DFT results

According to r²SCAN, Ti2Rh5P in Pbam has a density of states at the Fermi level of 0.10 per eV per atom.

According to r²SCAN, Y3In3Al2 in Cmcm has a nearest-neighbour In–Al distance of 2.74 Å and a nearest-neighbour Y–In distance of 3.14 Å.

At the GFN1-xTB (tight binding) level, Ga3AlPAs3 in R3m (+2.4% (11-20) biaxial strain) shows an energy relative to the unstrained structure of 9.654 meV per atom and an avg. in-plane stress (+ = tension) of 2.745 GPa.

At the r²SCAN with HSE06 band edges level, nitrogen incorporated on the oxygen sublattice (N_O) in Bi2MgO4 in C2/m (4i site at (0.17, 0, 0.81), under the growth conditions most favorable for the defect) shows a charge-state +3 formation energy (E_F at the VB maximum) of 0.29 eV, a charge-state +2 formation energy (E_F at the VB maximum) of 1.28 eV, a charge-state 0 formation energy (E_F at the VB maximum) of 3.67 eV and a charge-state -1 formation energy (E_F at the VB maximum) of 4.83 eV.

According to r²SCAN, Ca4In3Al in P4/mmm has an avg. Bader charge (Ca) of 1.30 e, an avg. Bader charge (In) of -1.29 e and an avg. Bader charge (Al) of -1.31 e.

According to MACE-MPA-0 (machine-learned potential), Ti2MoAl in P4/mmm has a B_0 of 138 GPa.

According to r²SCAN+rVV10 shifted to the HSE06 gap, BiAlTe3 in P21/m has a long-wavelength index of refraction of 3.35, an electronic dielectric constant of 11.2, an index of refraction n for 589 nm light of 4.40, a static electronic birefringence of 0.687, an optical anisotropy Δn (589 nm) of 1.094 and an energy at which direct absorption first reaches 1 per micrometre of 1.29 eV.

At the r²SCAN+rVV10 level, Mn7Sb2S10 in C2/m shows a largest atom-resolved magnetic moment of 4.29 μ_B, a μ_0M_s of 0.00 T and an energy by which FM order is favored over the best competing order of -87 meV per magnetic atom.

At the GGA-PBEsol level, BeO in F-43m shows an atomic volume of 6.9 Å³/atom. Measurements on BeO (P63mc) find a volume of 6.90 Å³/atom (diffraction).

According to HSE06+D3, Bi4Sb2S3 in P-3m1 (+1.5% (0001) biaxial strain) has a strain component in the direction normal to (0001) of -1.529 %.

At the r²SCAN level, TiFe4Rh in F-43m shows a CIE L* of 82, a color coordinate a* of 2, a CIELAB b* of 8 and a CIELAB chroma C* of 8.

At the r²SCAN level, CsNaMgO2 in C2/c shows an E_hull of 18 meV per atom, a cohesive energy (E_coh) of 3.74 eV per atom and a density ρ of 4.21 g cm⁻³.